Calculated properties

crystal, space group, case, theory, remark, result, measured
LaCaSeS, R3m, -, r2SCAN+rVV10, -, unscreened plasma energy of free electrons 3.82 eV; least unscreened plasma energy over polarisations 3.30 eV; lowest plasmon 1.68 eV; width of clear window above plasmon 0.08 eV; sunlight absorbed by an opaque piece 60 %; daylight through a 10 nm film 81 %, -
Sc₂PtMgO₆, R3̄, at 300 K, r2SCAN, -, lattice thermal conductivity within one 100 nm grain (a) 7.3 W/(m K); lattice thermal conductivity within one 100 nm grain (b) 7.3 W/(m K); lattice thermal conductivity within one 100 nm grain (c) 9.1 W/(m K), -
"TaN(101̄1) [P6̄m2] with a hexagonal Mg(0001) overlayer, fit 2", -, -, r2SCAN+rVV10, -, work of separation 2.56 J/m²; shortest distance across 2.58 Å; contact potential -0.428 eV, -
P63/mmc Ti2AlN(10-10) on F-43m CdSe(110), -, -, r2SCAN+rVV10, this method failed a lab check: work of separation, work of separation 0.97 J/m², -
amorphous Zn₁₅.₄Ge₁₀.₆W₇.₃Ga₃.₃O₆₃.₄, -, -, r2SCAN+rVV10, a learned potential made the glass, mean Born charge (Ga) 3.22 e; mean Born charge (Ge) 3.55 e; mean Born charge (O) -1.89 e; mean Born charge (W) 5.06 e; mean Born charge (Zn) 2.28 e, -
NaPrTe2, Fd-3m, Mg on Pr's site, r2SCAN+rVV10 with HSE06 band edges, further charges may be stable, emission width at 300 K (electron capture at charge 0) 0.40 eV, -
IrSiSe, P2₁/c, at 600 K, r2SCAN, -, median free path (heat carriers) 77 nm; median speed (heat carriers) 2.8 km/s; median lifetime (heat carriers) 26 ps, -
Ba₂GeSe₂S₂, P2₁/m, -, r2SCAN+rVV10, has imaginary modes, most imaginary phonon frequency -14 cm-1; highest phonon frequency 412 cm-1; highest longitudinal phonon frequency at gamma 412 cm-1, -
Ca₉Sr₃Ba, Cc, -, r2SCAN, -, nearest neighbours (Ca–Ca) 3.72 Å; nearest neighbours (Ba–Ca) 3.79 Å; nearest neighbours (Sr–Ca) 3.80 Å; nearest neighbours (Sr–Sr) 3.81 Å, -
SnLaSb₂, C222₁, -, r2SCAN+rVV10, -, calculated band gap with spin-orbit coupling 0.00 eV, -
YbLi₂GeOS₃, Cm, -, r2SCAN shifted to the HSE06 gap, -, refractive index at long wavelengths 2.21; electronic permittivity 4.91; refractive index at 589 nm 2.41; birefringence at long wavelengths 0.132; birefringence at 589 nm 0.166; onset of direct absorption at 1 per μm 2.45 eV, -
NpRhCd₂O₈, Cmmm, -, r2SCAN, -, energy above hull 121 meV/atom; cohesive energy 4.46 eV/atom; density 7.25 g/cm³; formation energy with spin-orbit coupling -1.604 eV/atom, -
SnKCsI₄, I4mm, -, r2SCAN+rVV10, -, calculated least direct gap 0.98 eV; calculated band gap with spin-orbit coupling 0.77 eV, -
Cr3Mn5, Cmmm, -, r2SCAN, -, volume 14.4 Å³/atom, -
TiScMgS₄, Imma, -, PBEsol+DMFT, -, largest lasting moment of a d shell in the paramagnet 0.816 μB; largest instantaneous moment of a d shell 1.522 μB, -
MnSe2, P63/mmc, -, HSE06, not the ground state, spin polarisation near the Fermi level 99.61 %; largest spin moment on one atom 3.917 μB, "MnSe2 (cubic, Pa-3): ordered moment 5 μB (for Mn, 4.2 K)"
ZrTa2Al4, I4/mmm, -, PBEsol with spin–orbit coupling, -, resistivity at 300 K (a) 55 μΩ cm; resistivity at 300 K (c) 40 μΩ cm, -
beta′-molybdic anhydride, -, -, r2SCAN+U, -, volume 13.4 Å³/atom, volume 13.18 Å³/atom (diffraction)
BaCrP2O7, P-1, -, r2SCAN+U, -, largest spin moment within a sphere 3.13 μB, -
CdGe₂O₅, P1̄, -, G0W0 with the Bethe-Salpeter equation (from r2SCAN), "estimated for the indirect exciton, with the direct one at 4.20 eV", calculated optical gap by G0W0 and the Bethe-Salpeter equation 4.01 eV, -
C3H2K2O5, P21/c, -, r2SCAN+rVV10, -, electron density of states mass 4.9 m_e; effective density of conduction states at 300 K 2.7e+20 per cm³; distance to the next conduction band 0.00 eV; hole mass 31 m_e; hole density of states mass 21 m_e; effective density of valence states at 300 K 2.4e+21 per cm³, -
silver aluminium oxide, Pna2₁, -2.4% biaxial strain in the (001) plane, r2SCAN, -, lowest optical phonon at the zone centre (negative if imaginary) 53.53 cm⁻¹; mean electronic relative permittivity 3.917; long-wavelength refractive index (mean over directions) 1.979, -
Ga₂IrRu, P4/mmm, -, r2SCAN, -, mean interband ε2 from 800 to 2500 nm 13, -
CaRhAl, Pbcm, -, r2SCAN, -, plasma frequency 3.21 eV; rms Fermi velocity 3.74 ×10⁵ m/s; resistivity times mean free path 20.7 ×10⁻¹⁶ Ω m²; lowest plasma frequency 2.06 eV; highest plasma frequency 3.90 eV; resistivity times mean free path along best axis 16.2 ×10⁻¹⁶ Ω m², -